DFT results

When MoRuCo2 [P4/mmm] is calculated with SevenNet-l3i5 (machine-learned potential) (remark: without LO-TO splitting), the highest zone-center phonon frequency is 239 cm⁻¹. When Sr7ClF13 [P3] is calculated with r2SCAN (remark: without LO-TO splitting), the highest zone-center phonon frequency is 383 cm⁻¹. When CuAu-ordered Ga0.5Al0.5As [P-4m2] is calculated with PBE+D3 (remark: without LO-TO splitting), the highest zone-center phonon frequency is 365 cm⁻¹. When CaCO3 (calcite, R-3c) is measured, the highest zone-centre phonon is 1440 cm⁻¹ (powder, film, micro-Raman). When calcite CaCO3 [R-3c] (-0.8% biaxial strain in the (0001) plane) is calculated with PBEsol (remark: without LO-TO splitting), the highest zone-center phonon frequency is 1435 cm⁻¹. When alpha-zirconium [P63/mmc] ((10-10)-plane biaxial strain: +3%) is calculated with PET-OMat-S (machine-learned potential) (remark: without LO-TO splitting), the highest zone-center phonon frequency is 114 cm⁻¹. When TaRuAs [F-43m] is calculated with r2SCAN (remark: without LO-TO splitting), the highest zone-center phonon frequency is 244 cm⁻¹. When Mg(SCN)2 (magnesium dithiocyanate) [C2/m] is calculated with r2SCAN+rVV10 (remark: without LO-TO splitting), the highest zone-center phonon frequency is 2191 cm⁻¹. When B2AsBi [P-4m2] is calculated with PBEsol (remark: without LO-TO splitting), the highest zone-center phonon frequency is 635 cm⁻¹. When ThCr2Si2-type LaCo2Si2 [I4/mmm] is calculated with PBEsol (remark: without LO-TO splitting), the highest zone-center phonon frequency is 388 cm⁻¹. We ran PET-MAD-S 1.6 (machine-learned potential) on B2 ScRu ((001)-plane biaxial strain: -0.5%) (remark: without LO-TO splitting) and found that its highest zone-center phonon frequency is 210 cm⁻¹. When BaGeF6 (barium fluorogermanate) [R-3m] is calculated with PBEsol (remark: without LO-TO splitting), the highest zone-center phonon frequency is 600 cm⁻¹. We ran r2SCAN on ordered ZrTa0.5Nb0.5N2 [P-6m2] (remark: without LO-TO splitting) and found that its highest zone-center phonon frequency is 656 cm⁻¹. As measured, MgTiO3 (R-3) at ambient pressure has a highest zone-centre phonon of 714 cm⁻¹ (powder, 293 K, Raman spectroscopy). We ran PET-OMAD-S (machine-learned potential) on ilmenite-type magnesium titanium trioxide (at p = 2.5 GPa) (remark: without LO-TO splitting) and found that its highest zone-center phonon frequency is 705 cm⁻¹. We ran PBEsol on ordered Hf0.5Zr0.5C [P4/mmm] (remark: without LO-TO splitting) and found that its highest zone-center phonon frequency is 562 cm⁻¹. When Ir3Pt [P-6m2] is calculated with PET-OMAD-S (machine-learned potential) (remark: without LO-TO splitting), the highest zone-center phonon frequency is 204 cm⁻¹. In the lab, unstrained GaAs (F-43m) shows a highest zone-centre phonon of 267.5 cm⁻¹ (zone-centre TO phonon). We ran LDA on zinc-blende gallium monoarsenide [F-43m] (+2.4% [110] uniaxial strain, lateral dimensions fixed) (remark: without LO-TO splitting) and found that its highest zone-center phonon frequency is 268 cm⁻¹.